Computed values

Ir (space group R-3m) by DFT-r2SCAN (remark: metallic, and in good metals electrons carry most of the heat) => electronic part of the thermal conductivity at room temperature derived from the electrical resistivity via the W–F law 77 W/(m·K), Pugh ratio (K/G) 2.00, longitudinal sound velocity 5.29 km s⁻¹, transverse speed of sound 2.90 km s⁻¹, average speed of sound 3.23 km s⁻¹, ΘD 397 K, κ_min 1.0 W/(m·K); vs experiment: Ir (Fm-3m): longitudinal speed of sound = 5.32 km/s (polycrystal), transverse speed of sound = 3.145 km/s (298 K, quasi-isotropic); Ir (phase not stated): Debye temperature = 420 K (mostly from low-temperature calorimetry)
Al2ZnLaSi (space group I4mm) by DFT-r2SCAN (remark: metallic, and in good metals electrons carry most of the heat) => electronic part of the thermal conductivity at room temperature derived from the electrical resistivity via the W–F law 29 W/(m·K), Pugh ratio (K/G) 1.95, longitudinal sound velocity 5.39 km s⁻¹, transverse speed of sound 2.97 km s⁻¹, average speed of sound 3.31 km s⁻¹, ΘD 367 K, κ_min 0.87 W/(m·K)
Rh3NiMg4 (space group R-3m) by DFT-r2SCAN (remark: metallic, and in good metals electrons carry most of the heat) => electronic part of the thermal conductivity at room temperature derived from the electrical resistivity via the W–F law 140 W/(m·K), Pugh ratio (K/G) 1.95, longitudinal sound velocity 5.53 km s⁻¹, transverse speed of sound 3.05 km s⁻¹, average speed of sound 3.40 km s⁻¹, ΘD 415 K, κ_min 1.1 W/(m·K)
ZrCd (space group P4/nmm) by DFT-r2SCAN (remark: metallic, and in good metals electrons carry most of the heat) => electronic part of the thermal conductivity at room temperature derived from the electrical resistivity via the W–F law 24 W/(m·K), Pugh ratio (K/G) 2.57, longitudinal sound velocity 4.13 km s⁻¹, transverse speed of sound 2.09 km s⁻¹, average speed of sound 2.34 km s⁻¹, ΘD 249 K, κ_min 0.59 W/(m·K)
Ni3B (space group Pnma), temperature: 300 K by DFT-r2SCAN (remark: metallic, and in good metals electrons carry most of the heat; the lattice part leaves out scattering by electrons, so may be too high) => electronic part of the thermal conductivity at room temperature derived from the electrical resistivity via the W–F law 43 W/(m·K), κL along a 7.0 W/(m·K), κL,b 8.2 W/(m·K), c-axis lattice thermal conductivity 5.3 W/(m·K); vs experiment: thermal conductivity = 41.8 W/(m K)
CaCu4Al (space group Cmmm) by DFT-r2SCAN (remark: metallic, and in good metals electrons carry most of the heat) => electronic part of the thermal conductivity at room temperature derived from the electrical resistivity via the W–F law 87 W/(m·K), Pugh ratio (K/G) 2.20, longitudinal sound velocity 5.20 km s⁻¹, transverse speed of sound 2.77 km s⁻¹, average speed of sound 3.09 km s⁻¹, ΘD 370 K, κ_min 0.97 W/(m·K)
InMg2LaSi (space group I4mm) by DFT-r2SCAN (remark: metallic, and in good metals electrons carry most of the heat) => electronic part of the thermal conductivity at room temperature derived from the electrical resistivity via the W–F law 11 W/(m·K), Pugh ratio (K/G) 1.72, longitudinal sound velocity 4.77 km s⁻¹, transverse speed of sound 2.73 km s⁻¹, average speed of sound 3.03 km s⁻¹, ΘD 313 K, κ_min 0.68 W/(m·K)
Sn5Rh3Y2 (space group Cmc21) by DFT-r2SCAN (remark: metallic, and in good metals electrons carry most of the heat) => electronic part of the thermal conductivity at room temperature derived from the electrical resistivity via the W–F law 18 W/(m·K), Pugh ratio (K/G) 2.42, longitudinal sound velocity 4.46 km s⁻¹, transverse speed of sound 2.30 km s⁻¹, average speed of sound 2.58 km s⁻¹, ΘD 278 K, κ_min 0.66 W/(m·K)
AgNbHf (space group P4/nmm) by DFT-r2SCAN (remark: metallic, and in good metals electrons carry most of the heat) => electronic part of the thermal conductivity at room temperature derived from the electrical resistivity via the W–F law 28 W/(m·K), Pugh ratio (K/G) 2.57, longitudinal sound velocity 4.34 km s⁻¹, transverse speed of sound 2.20 km s⁻¹, average speed of sound 2.46 km s⁻¹, ΘD 275 K, κ_min 0.69 W/(m·K)
Ni2AuGa (space group P4/mmm) by DFT-r2SCAN (remark: metallic, and in good metals electrons carry most of the heat) => electronic part of the thermal conductivity at room temperature derived from the electrical resistivity via the W–F law 23 W/(m·K), Pugh ratio (K/G) 2.52, longitudinal sound velocity 4.79 km s⁻¹, transverse speed of sound 2.44 km s⁻¹, average speed of sound 2.74 km s⁻¹, ΘD 347 K, κ_min 0.98 W/(m·K)
β-brass (ZnCu) by DFT-r2SCAN (remark: metallic, and in good metals electrons carry most of the heat) => electronic part of the thermal conductivity at room temperature derived from the electrical resistivity via the W–F law 190 W/(m·K), Pugh ratio (K/G) 3.39, longitudinal sound velocity 4.69 km s⁻¹, transverse speed of sound 2.16 km s⁻¹, average speed of sound 2.43 km s⁻¹, ΘD 313 K, κ_min 0.93 W/(m·K); vs experiment: Debye temperature = 299 K
ZrGaSe (space group P4/nmm) by Boltzmann equation in the hybrid HSE06 (remark: without scattering by electrons; metallic, and in good metals electrons carry most of the heat; the lattice part leaves out scattering by electrons, so may be too high) => r²SCAN Wiedemann-Franz electronic thermal conductivity κel at room temperature 22.00 W/(m·K), κL,max/κL,min at room temperature (HSE06, BTE) 2.68, lowest directional lattice thermal conductivity at room temperature from the Boltzmann transport equation with HSE06 5.17 W/(m·K), orientationally averaged κph at room temperature from the BTE with HSE06 force constants 10.99 W/(m·K), average lattice thermal conductivity at room temperature for a grain size of 20 nm (HSE06) 5.35 W/(m·K)
ZnNi4Zr (space group F-43m) by DFT-r2SCAN (remark: metallic, and in good metals electrons carry most of the heat) => electronic part of the thermal conductivity at room temperature derived from the electrical resistivity via the W–F law 22 W/(m·K), Pugh ratio (K/G) 2.42, longitudinal sound velocity 5.82 km s⁻¹, transverse speed of sound 3.01 km s⁻¹, average speed of sound 3.36 km s⁻¹, ΘD 431 K, κ_min 1.2 W/(m·K)
InAg5Ca (space group I-4m2) by DFT-r2SCAN (remark: metallic, and in good metals electrons carry most of the heat) => electronic part of the thermal conductivity at room temperature derived from the electrical resistivity via the W–F law 45 W/(m·K), Pugh ratio (K/G) 3.76, longitudinal sound velocity 3.58 km s⁻¹, transverse speed of sound 1.59 km s⁻¹, average speed of sound 1.79 km s⁻¹, ΘD 196 K, κ_min 0.51 W/(m·K)
CaZnGa2 (space group Cmcm) by DFT-r2SCAN (remark: metallic, and in good metals electrons carry most of the heat) => electronic part of the thermal conductivity at room temperature derived from the electrical resistivity via the W–F law 25 W/(m·K), Pugh ratio (K/G) 1.98, longitudinal sound velocity 4.31 km s⁻¹, transverse speed of sound 2.37 km s⁻¹, average speed of sound 2.64 km s⁻¹, ΘD 293 K, κ_min 0.70 W/(m·K)
In6PdBa (space group P4/mmm) by DFT-r2SCAN (remark: metallic, and in good metals electrons carry most of the heat) => electronic part of the thermal conductivity at room temperature derived from the electrical resistivity via the W–F law 44 W/(m·K), Pugh ratio (K/G) 2.16, longitudinal sound velocity 3.42 km s⁻¹, transverse speed of sound 1.83 km s⁻¹, average speed of sound 2.04 km s⁻¹, ΘD 204 K, κ_min 0.44 W/(m·K)
ordered Hf0.5Zr0.5N (space group P63/mmc) by DFT-r2SCAN (remark: metallic, and in good metals electrons carry most of the heat) => κe at room temperature (Wiedemann–Franz, PBEsol) 31 W/(m·K), Pugh ratio (K/G) 1.39, longitudinal sound velocity 7.03 km s⁻¹, transverse speed of sound 4.26 km s⁻¹, average speed of sound 4.71 km s⁻¹, ΘD 615 K, κ_min 1.7 W/(m·K)
NbTaSi2As2 (space group P4mm) by DFT-r2SCAN (remark: metallic, and in good metals electrons carry most of the heat) => electronic part of the thermal conductivity at room temperature derived from the electrical resistivity via the W–F law 15 W/(m·K), Pugh ratio (K/G) 1.55, longitudinal sound velocity 6.10 km s⁻¹, transverse speed of sound 3.59 km s⁻¹, average speed of sound 3.98 km s⁻¹, ΘD 469 K, κ_min 1.2 W/(m·K)